Na3YSb2Te6 in C2/m
functional: r²SCAN+rVV10
E above hull: 3 meV/atom
E_coh: 3.24 eV per atom
mass density: 5.18 g cm⁻³
spin-orbit-corrected formation energy per atom: -0.867 eV per atom

MgMnGaO4 in P4_122
functional: r²SCAN+U
hole effective mass along the c axis: 32 m₀

CrMoAs2 in Pmc2_1, at 4 GPa
functional: DFT (PBEsol)
electronic density of states near the Fermi level (within about 0.2 eV): 0.808 states/eV per atom

LaAu2Al in R-3m
functional: r2SCAN meta-GGA
V_zz at the La nucleus: -5.77 ×10²¹ V/m²
η_Q(La): 0.00
magnitude of C_Q(La): 28.7 MHz
highest-frequency La NQR line: 6.16 MHz
V_zz at the Al nucleus: 1.54 ×10²¹ V/m²
η_Q(Al): 0.00

HfTaMn4 in P-6m2
functional: r2SCAN meta-GGA
average volume of hafnium atoms by Bader partitioning: 14.6 Å³
average volume of tantalum atoms by Bader partitioning: 17.8 Å³
average volume of manganese atoms by Bader partitioning: 14.4 Å³

La5Si2P2 in Cmce
functional: r²SCAN+rVV10
μ_0M_s: 0.032 T
spin polarization at the Fermi level: -18 %

Na2BeB2O5 in C2/c, Be_i defect
functional: r²SCAN with HSE06 band edges
zero-phonon line (ZPL) for hole capture at q = -1: 6.53 eV
Franck–Condon shift for hole capture at charge -1: 1.62 eV
mean phonon energy E_ph for capture of a hole by the -1 charge state: 91 meV
lower bound on the Huang–Rhys factor S for hole capture in charge state -1: 17.7
ΔE_b (classical, nonradiative hole capture, q = -1): 3.73 eV
free-to-bound emission peak (radiative hole capture, initial q = -1): 4.91 eV

K2SnTeO6 in R3
functional: r2SCAN meta-GGA
CBM effective mass: 0.47 m₀

ScZr4 in I4/m
functional: HSE06 hybrid DFT
electronic density of states near the Fermi level (within about 0.4 eV): 1.159 states/eV per atom

TaW in Cm
functional: r2SCAN meta-GGA
bulk elastic modulus: 254 GPa

NiS2O6F2 in P-3
functional: r²SCAN+U+rVV10
remark: without LO-TO splitting
highest Γ-point phonon frequency: 1241 1/cm

ScAu4 in I4/m, +2.4% uniaxial strain along [110], other dimensions held
functional: DFT (PBEsol)
lowest q = 0 optical phonon frequency ν_opt (minus sign if imaginary): 72.30 1/cm

Hf6ZrTi2 in P6/mmm, (10-10) slab, 16.8 Å film
functional: r2SCAN meta-GGA
nearest-neighbor distance averaged over all atoms: 2.852 Å
slab thickness d between the centres of the outermost atoms: 15.63 Å
shortest nearest-neighbor distance: 2.567 Å

Mg4RhPd3 in R-3m
functional: r2SCAN meta-GGA
Rh 4d electron count per atom (filled states): 9.0
mean energy of the filled rhodium 4d states measured from the Fermi level: -2.13 eV
Pd 4d electron count per atom (filled states): 9.6
mean energy of the filled palladium 4d states measured from the Fermi level: -3.43 eV

amorphous Hf69Sr31 oxide
functional: r²SCAN+rVV10
remark: a learned potential made the glass; this method failed its lab check; its conductivities tend to be low
harmonic Allen-Feldman heat conductivity at 300 K: 0.692 W m⁻¹ K⁻¹
thermal diffusivity D at T = 300 K: 0.304 mm²/s

BaS2 (barium disulfide) in C2/c, V_Ba defect
functional: HSE06 hybrid DFT
remark: further charges may be stable
trap level E_t − E_v (1+/0): 0.41 eV
trap depth E_c − E_t (1+/0): 2.29 eV
trap level E_t − E_v (0/1-): 0.83 eV
trap depth E_c − E_t (0/1-): 1.88 eV
trap level E_t − E_v (1-/2-): 0.94 eV
trap depth E_c − E_t (1-/2-): 1.76 eV

YPd2Ga in R-3m
functional: r2SCAN meta-GGA
width of the hyperbolic frequency range: 0.00 eV
average interband dielectric loss factor ε″ over the 800–2500 nm band: 14

Mg4AgGa5 in P4/mmm
functional: r2SCAN meta-GGA
Ag 4d partial density of states at the Fermi level per eV per Ag atom: 0.062
Ga 4s partial density of states at the Fermi level per eV per Ga atom: 0.082
Ga 4p partial density of states at the Fermi level per eV per Ga atom: 0.40

Hf4Zr2CN5 in C2/m, As substituting for N (site 2 of 3), 1 in 15
functional: DFT (PBEsol)
electronic density of states near the Fermi level (within about 0.4 eV): 0.292 states/eV per atom

RuB2(100)/TiS2(0001)
functional: r²SCAN+rVV10
shortest distance across the interface: 1.97 Å
potential step due to the interface dipole: -0.701 eV

La4Sc4Ge4CN in Cmmm
functional: r2SCAN meta-GGA
longest Sc bond length in the first coordination shell: 2.238 Å

Li6BeZrF12 in I41/amd
functional: r2SCAN meta-GGA
remark: has imaginary modes
maximum imaginary frequency in the phonon spectrum (given as negative): -88 1/cm
max. phonon frequency: 848 1/cm

AgPdInO4 in Imma
functional: r2SCAN meta-GGA
bulk-to-shear modulus ratio: 3.96
longitudinal speed of sound: 5.07 km/s
transverse sound velocity: 2.20 km/s
average sound speed v_avg: 2.49 km/s
θ_D: 314 K
lower limit of lattice thermal conductivity: 0.94 W m⁻¹ K⁻¹

LaNiCuP2 in I-4m2
functional: r2SCAN meta-GGA
mean energy of the filled copper 3d states measured from the Fermi level: -3.88 eV
P 3p electron count per atom (filled states): 3.8
mean energy of the filled phosphorus 3p states measured from the Fermi level: -4.03 eV

Ni(100)/Ca(100)
functional: r²SCAN+rVV10
work of separation W_sep: 2.46 J/m²
shortest distance across the interface: 2.59 Å
ΔΦ (Ni relative to Ca): 2.18 eV

La2AuO4 in Cmce
functional: r2SCAN meta-GGA
La 5d electron count per atom (filled states): 1.2
mean energy of the filled lanthanum 5d states measured from the Fermi level: -3.41 eV
La 4f electron count per atom (filled states): 0.2
mean energy of the filled lanthanum 4f states measured from the Fermi level: -2.51 eV
Au 5d electron count per atom (filled states): 9.2
mean energy of the filled gold 5d states measured from the Fermi level: -4.32 eV

Sr9Co2Mn5O21 in C2/c
functional: r²SCAN+U
bulk elastic modulus: 113 GPa

TiCr3Ni12 in P4/mmm
functional: r²SCAN + SOC
orbital magnetic moment of titanium with spins along c: -0.003 μB
orbital moment per Ti atom (M ∥ a): -0.004 μB

Rb2TaNbO6 in Imm2, on the lattice of K2TaNbO6
functional: DFT (PBEsol)
remark: without LO-TO splitting
highest Γ-point phonon frequency: 896 1/cm

Mg3BeAl8O16 in P63mc
functional: HSE06 hybrid DFT
theoretical bandgap: 7.3 eV

VPt6In in P4/mmm
functional: r2SCAN meta-GGA
remark: metallic, and in good metals electrons carry most of the heat
bulk-to-shear modulus ratio: 2.76
longitudinal speed of sound: 4.40 km/s
transverse sound velocity: 2.17 km/s
average sound speed v_avg: 2.44 km/s
θ_D: 292 K
lower limit of lattice thermal conductivity: 0.78 W m⁻¹ K⁻¹

La3GaBr3 in Pm-3m
functional: r²SCAN+rVV10
average volume per atom: 33 Å^3/atom
expt.: volume = 32.03 Å³/atom (diffraction)